Computed values

Task: estimate the PBEsol result for ordered Ga0.5Al0.5N (space group No. 160) (uniaxially strained by +1% along [1-100], zero transverse strain).
Answer: theoretical lowest direct bandgap 2.550 eV

Task: estimate the r²SCAN result for intermetallic CrNiRh (space group No. 123) (remark: the magnetic order is undecided).
Answer: largest atom-resolved magnetic moment 2.78 μB, saturation magnetic polarisation Js 0.51 T and magnitude of the spin polarization at the Fermi level 19 %

Q: What does BEEF-vdW give for 1H-CaAlSi (space group No. 187)?
A: The enthalpy of formation is -0.37 eV atom⁻¹.

Q: What does r²SCAN give for intermetallic ThTc2 (space group No. 194)?
A: The D_calc is 12.26 g/cm^3, the E_compound − E_competing phases is -9 meV/atom, the cohesion energy is 6.28 eV atom⁻¹ and the density of states at the Fermi level is 0.72 per eV per atom.

Q: What does r²SCAN, from the optical spectrum give for TaNbB4 (space group Immm) (wavelength: 633, thickness: 10)?
A: The Drude plasma frequency is 8.42 eV.

Task: estimate the r²SCAN+U result for Fe2O3 (space group Imma).
Answer: largest atom-resolved magnetic moment 3.97 μB, saturation magnetic polarisation Js 0.53 T and energetic preference for ferromagnetism over the lowest-lying alternative ordering -279 meV per magnetic atom
As measured, Fe2O3 (hematite, R-3c) has an ordered moment of 4.9 μB (for Fe, bulk). As measured, Fe2O3 (γ) has a saturation magnetisation of 0.478 T (298 K).

Q: What does HSE06 give for Li3Zn3PS3 (space group Cmc21)?
A: The enthalpy of formation is -0.91 eV atom⁻¹.

Q: What does r²SCAN+rVV10 give for RbMg2BiTe (space group I4mm) (temperature: 300)?
A: The maximum directional lattice thermal conductivity at 300 K from the Boltzmann transport equation with r2SCAN is 1.93 W/(m K), the lattice thermal conductivity along the least conductive direction at 300 K (BTE, r2SCAN) is 0.62 W/(m K), the max-to-min anisotropy ratio of the phonon thermal conductivity at 300 K from r²SCAN BTE calculations is 3.11, the r2SCAN-BTE orientationally averaged lattice thermal conductivity at 300 K in the isotopically pure limit is 1.53 W/(m K), the Wigner coherence term as a fraction of the total lattice thermal conductivity at 300 K (r2SCAN, Boltzmann transport) is 4 % and the τ_4ph⁻¹/τ_tot⁻¹ for heat-carrying modes (r2SCAN-BTE, T = 300 K) is 17 %.

Q: What does WC give for 2H-silver indium oxide (space group No. 194)?
A: The cell volume per atom is 14.9 A^3/atom.
In experiments on AgInO2 (R-3m), the volume is 14.63 Å³/atom (diffraction).

Task: estimate the r²SCAN+rVV10 result for Tl2CaS2 (space group R-3m).
Answer: cell volume per atom 27.4 A^3/atom

Q: What does r²SCAN give for Li2ZrTl (space group Fm-3m)?
A: The enthalpy of formation is -0.01 eV atom⁻¹.

Q: What does PBE give for potassium tetrachloroplatinate (K2PtCl4) (space group No. 123)?
A: The D_calc is 3.18 g/cm^3, the E_compound − E_competing phases is -7 meV/atom and the cohesion energy is 3.24 eV atom⁻¹.
In the lab, K2PtCl4 (P4/mmm) shows a density of 3.38 g/cm³ (tetragonal, 298 K).

Q: What does a fit to the RPA's screening (on r²SCAN's bands) give for scandium oxyiodide (ScOI) (space group No. 12)?
A: The inverse screening length is 1.27 Å⁻¹.

Q: What does r²SCAN+rVV10 give for the barium zinc phosphide Ba2ZnP2 (space group No. 72)?
A: The D_calc is 4.73 g/cm^3, the E_compound − E_competing phases is -46 meV/atom and the cohesion energy is 3.76 eV atom⁻¹.

Q: What does r²SCAN+rVV10 give for WPo3O9 (space group R-3)?
A: The low-frequency dielectric constant is 62.2.

Task: estimate the HSE06 result for germanium tetrachloride (GeCl4) (space group No. 14).
Answer: theoretical band gap Eg 5.57 eV